Fr2ScInF6 in Fm-3m, #225 was studied in r2SCAN, where its volume equals 20.7 Å³ per atom. Within r2SCAN+U+rVV10, C5H6N2NiO6 in P-1, #2 is found to have an electrons per atom (filled shells, Ni 3d) of 8.2, a band centre from the valence band top (filled shells, Ni 3d) of -2.40 eV, an electrons per atom (filled shells, C 2p) of 2.4, a band centre from the valence band top (filled shells, C 2p) of -5.47 eV, an electrons per atom (filled shells, O 2p) of 4.9 and a band centre from the valence band top (filled shells, O 2p) of -3.77 eV. Cs2AgGaCl6 in Fm-3m, #225 was studied in r2SCAN+rVV10, where its volume equals 26.4 Å³ per atom. Hole carriers in Zn4P6ON12 in I-43m, #217 was studied in HSE06 + SOC, where its highest power factor over relaxation time (300 K) equals 24 ×10¹⁰ W/(m K² s), its highest power factor over relaxation time (600 K) equals 35 ×10¹⁰ W/(m K² s) and its highest power factor over relaxation time (900 K) equals 40 ×10¹⁰ W/(m K² s). Within r2SCAN, HfTiPdCu in P4mm, #99 is found to have a mean interband ε2 from 800 to 2500 nm of 37. Hf2C in P-3m1, #164 was studied in HSE06 (remark: doubtful: it includes the strain energy of another functional's geometry), where its formation energy equals -0.75 eV per atom. Rh2PdZn3 in P4/mmm, #123 was studied in PBEsol, where its elastic constant C33 equals 254.9 GPa, its elastic constant C44 equals 107.6 GPa, its Poisson's ratio (Hill average) equals 0.319, its longitudinal speed of sound in a polycrystal equals 5.258 km/s, its transverse speed of sound in a polycrystal equals 2.714 km/s and its elastic Debye temperature equals 381.8 K. Ni2PtS4 in Imma, #74 was studied in HSE06, where its computed gap of one spin equals 1.03 eV. Mg2ZnCoF8 in P-1, #2 (+1.12% shear strain between [100] and [001]) was studied in PBEsol, where its largest spin moment on one atom equals 2.548 μB, its energy relative to the unstrained cell equals 0.330 meV/atom and its shear stress equals 0.838 GPa. In the lab, HfO2 (phase not stated) shows a surface electron affinity of 2.5 eV. a monoclinic hafnia(11-1) slab (O termination above O and O, from the bulk band edges) was studied in HSE06, where its surface electron affinity equals 2.23 eV. When MnBi (P63/mmc) is measured, the formation enthalpy is -4.7 kcal/mol, or -0.102 eV/atom (298 K). alpha-manganese bismuth was studied in r2SCAN, where its formation energy equals -0.04 eV per atom. Within r2SCAN, V4P2N in Pbam is found to have a width of hyperbolic range of 0.00 eV and a mean interband ε2 from 800 to 2500 nm of 48. ordered In0.25Ga0.625Al0.125P in P3m1, #156 was studied in PBEsol, where its electron effective mass equals 0.17 electron masses. Within HSE06, Cs3Y3ZrS8 in R-3m, #166 is found to have a computed band gap of 2.70 eV. CsLaS2 in R-3m, #166 was studied in r2SCAN+rVV10, where its bulk modulus equals 42 GPa. Within r2SCAN+rVV10, sodium octahydrotriborate in Pmn2_1, #31 is found to have a distance to the next valence band of 0.03 eV. A Sn substitutional on Bi (Sn_Bi) in BiInS3 in P2_1/m, #11 was studied in HSE06, where its transition level above valence band (+1/-1) equals 1.18 eV and its transition level below conduction band (+1/-1) equals 0.79 eV. an ordered Mg0.25Zn0.75Se0.75Te0.25(11-20) slab in R3m, #160 (4.1 Å film) was studied in HISS+SOC, where its surface electron affinity equals 2.89 eV. As measured, Li2C5O5·2H2O (C2/c) has a volume of 10.04 Å³/atom (293 K, diffraction). Within r2SCAN+rVV10, Li2C5O5·2H2O in C2/c is found to have a volume of 9.6 Å³ per atom. Within r2SCAN, In2N in R3m, #160 (no spin) is found to have a density of 6.90 g/cm³, a cohesive energy of 3.20 eV/atom and a states at Fermi level of 0.218 per eV per atom. Within r2SCAN+rVV10, NbV3O10 in P-4m2, #115 is found to have an electron mass (in the ab plane) of 1.1 m_e. SrCuIn in C2/m, #12 was studied in r2SCAN, where its formation energy equals -0.30 eV per atom. Within r2SCAN, Ba2Bi2Si4O13 in C2/c, #15 (at 300 K) is found to have a frequency below which heat is carried (50%) of 38 cm-1 and a frequency below which heat is carried (90%) of 232 cm-1. Within r2SCAN+U, copper titanate in P1, #1 is found to have a largest atomic moment of 0.69 μB, a magnetisation of 0.00 T and a lead of parallel spins over the best other order of -2 meV per magnetic atom.